Simulation summary

α-ZrBa2F8
functional: Boltzmann equation in r2SCAN
wave-like tunneling fraction of the lattice thermal conductivity at 300 K from the Boltzmann transport equation with r2SCAN: 35.76 %
anisotropy factor κ_lat(max)/κ_lat(min) at T = 300 K from the BTE with the r2SCAN meta-GGA: 1.57
lowest principal lattice thermal conductivity at 300 K from the phonon Boltzmann equation with r2SCAN force constants: 0.88 W/m-K
mean ratio of phonon line width to phonon frequency at 300 K (DFT-BTE, r2SCAN): 5.53 %
r2SCAN direction-averaged lattice thermal conductivity κL at 300 K: 1.18 W/m-K

ZnMg3Si3As6Te [R3]
functional: r2SCANh
remark: without LO-TO splitting
highest-frequency Γ mode without LO–TO splitting: 403 cm-1

U2PaNa3Te6 [C2/m]
functional: r2SCAN+rVV10
shortest Pa–Te bond length: 3.13 Å
shortest U–Te bond length: 3.15 Å
shortest Na–Te bond length: 3.19 Å

Au2CuY3 [P-3m1]
functional: r²SCAN
imaginary dielectric function ε2 (interband only) at 3 eV: 7.0
imaginary dielectric function ε2 (interband only) at 5 eV: 7.0

PtTi3O [Cmcm]
functional: r²SCAN
bulk resistivity times mean free path along the axis where the product is largest: 21.0 ×10⁻¹⁶ Ω m²

KNaPuBr6 [P-31c]
functional: r2SCAN+U
K-site Vzz: 0.113 ×10²¹ V/m²
K quadrupolar asymmetry parameter ηQ: 0.83
absolute value of the nuclear quadrupole coupling constant of potassium: 0.165 MHz
frequency of the uppermost K NQR line: 0.091 MHz
Na-site Vzz: 0.128 ×10²¹ V/m²
Na quadrupolar asymmetry parameter ηQ: 0.83

Zn8Au2Pd [Imm2]
functional: r²SCAN
Pd-site Vzz: 2.20 ×10²¹ V/m²
Pd quadrupolar asymmetry parameter ηQ: 0.84
absolute value of the nuclear quadrupole coupling constant of palladium: 35.2 MHz
frequency of the uppermost Pd NQR line: 9.54 MHz

scheelite-type zirconium germanate, substitutional Zn impurity at the Zr site, 1 in 8
functional: HSEsol
theoretical widest DOS gap near the Fermi level EF: 4.878 eV
theoretical electronic gap between occupied and empty levels: 0.100 eV
total spin moment ms of the cell: 2 μB
highest spin moment of any atom: 0.246 μB

Zn2Rh4MgSi [P4/mmm]
functional: r²SCAN
shear elastic modulus: 95.2 GPa
elastic modulus: 245 GPa
Poisson coefficient: 0.29
ρ_calc: 9.28 g/cm^3
bulk modulus (K): 189 GPa
universal anisotropy index (5G_V/GR + KV/KR − 6): 0.07

MgLa2Sr [Immm]
functional: r²SCAN
perceptual lightness L*: 84
CIE 1976 a* coordinate: -2
CIE b*: 6
metric chroma C*ab: 6

cubic vanadium carbide
functional: HSE
DOS within ~0.4 eV of EF: 0.406 states/eV per atom

sarcopside-type cobalt phosphate
functional: r2SCAN+U
incompressibility: 104 GPa
experiment: bulk modulus 75 GPa (farringtonite-type monoclinic, 300 K, high-pressure powder XRD)